Simulation summary

r²SCAN+U gives Al3CrO6 (space group Cm) a largest local moment of 2.41 μB, a magnetisation μ0M of 0.00 T and a magnetic energy difference ΔE = E_other − EFM (lowest-energy other order) of -11 meV per magnetic atom. r²SCAN+U gives AlMnLiO4 (space group Imma, orthorhombic) a largest local moment of 2.67 μB, a magnetisation μ0M of 0.00 T and a magnetic energy difference ΔE = E_other − EFM (lowest-energy other order) of -2 meV per magnetic atom. r²SCAN+U predicts that WNiCa2O6 (space group R3, rhombohedral) has a largest local moment of 1.70 μB, a magnetisation μ0M of 0.00 T and a magnetic energy difference ΔE = E_other − EFM (lowest-energy other order) of -10.8 meV per magnetic atom. In experiments on WNiCa2O6 (P21/c), the ordered moment is 1.94 μB (for Ni, at 10 K, by neutron diffraction, on a powder). r2SCAN meta-GGA gives TiMg2H6 (space group Immm, orthorhombic) a largest local moment of 0.74 μB, a magnetisation μ0M of 0.00 T, an absolute spin polarisation at the Fermi level of 0.0 % and a magnetic energy difference ΔE = E_other − EFM (lowest-energy other order) of -202 meV per magnetic atom. r2SCAN meta-GGA predicts that PbIr3Np2 (space group P63/mmc, hexagonal) has a largest local moment of 3.67 μB, a magnetisation μ0M of 0.00 T, an absolute spin polarisation at the Fermi level of 0.0 % and a magnetic energy difference ΔE = E_other − EFM (lowest-energy other order) of -12.1 meV per magnetic atom. DFT (PBE) gives CrGa2 (space group P6/mmm) a largest local moment of 2.94 μB, a magnetisation μ0M of 0.00 T, an absolute spin polarisation at the Fermi level of 0.0 % and a magnetic energy difference ΔE = E_other − EFM (lowest-energy other order) of -163 meV per magnetic atom. r²SCAN+U gives Fe2SrF6 (space group Fddd, orthorhombic) a largest local moment of 3.49 μB, a magnetisation μ0M of 0.70 T and a magnetic energy difference ΔE = E_other − EFM (lowest-energy other order) of 1 meV per magnetic atom. HSE06 hybrid DFT gives ZrUN2 (space group R-3m, rhombohedral) a largest local moment of 1.72 μB, a magnetisation μ0M of 0.49 T and a magnetic energy difference ΔE = E_other − EFM (lowest-energy other order) of 22 meV per magnetic atom. r²SCAN+U predicts that MoScSr2O6 (space group P-1, triclinic) has a largest local moment of 0.51 μB, a magnetisation μ0M of 0.00 T and a magnetic energy difference ΔE = E_other − EFM (lowest-energy other order) of -16 meV per magnetic atom. r²SCAN+rVV10 predicts that Rb2Mn3S4 (space group P1) has a largest local moment of 4.06 μB, a magnetisation μ0M of 0.27 T and a magnetic energy difference ΔE = E_other − EFM (lowest-energy other order) of -335 meV per magnetic atom. r²SCAN+U+rVV10 gives VTiBr2Cl2 (space group P2/m, monoclinic) (remark: the magnetic order is undecided) a largest local moment of 2.49 μB, a magnetisation μ0M of 0.08 T and a magnetic energy difference ΔE = E_other − EFM (lowest-energy other order) of -29.7 meV per magnetic atom. r²SCAN+rVV10 predicts that ZnEuPBr (space group R-3m, rhombohedral) (remark: the magnetic order is undecided) has a largest local moment of 6.81 μB, a magnetisation μ0M of 0.83 T, an absolute spin polarisation at the Fermi level of 91 % and a magnetic energy difference ΔE = E_other − EFM (lowest-energy other order) of 0.0 meV per magnetic atom. r²SCAN+rVV10 gives NaCoSeCl (space group P4/nmm) a largest local moment of 1.76 μB, a magnetisation μ0M of 0.00 T, an absolute spin polarisation at the Fermi level of 0.0 % and a magnetic energy difference ΔE = E_other − EFM (lowest-energy other order) of -59 meV per magnetic atom. r2SCAN meta-GGA gives Ni4MnP (space group P3m1, trigonal) a largest local moment of 3.84 μB, a magnetisation μ0M of 1.08 T, an absolute spin polarisation at the Fermi level of 7 % and a magnetic energy difference ΔE = E_other − EFM (lowest-energy other order) of 13 meV per magnetic atom. r²SCAN+U predicts that Co3Ni3O8 (space group R-3m, rhombohedral) has a largest local moment of 2.60 μB, a magnetisation μ0M of 0.26 T, an absolute spin polarisation at the Fermi level of 100 % and a magnetic energy difference ΔE = E_other − EFM (lowest-energy other order) of -63 meV per magnetic atom. r2SCAN meta-GGA predicts that LaSrSi3 (space group Cmcm, orthorhombic) has a largest local moment of 0.07 μB and an absolute spin polarisation at the Fermi level of 21 %.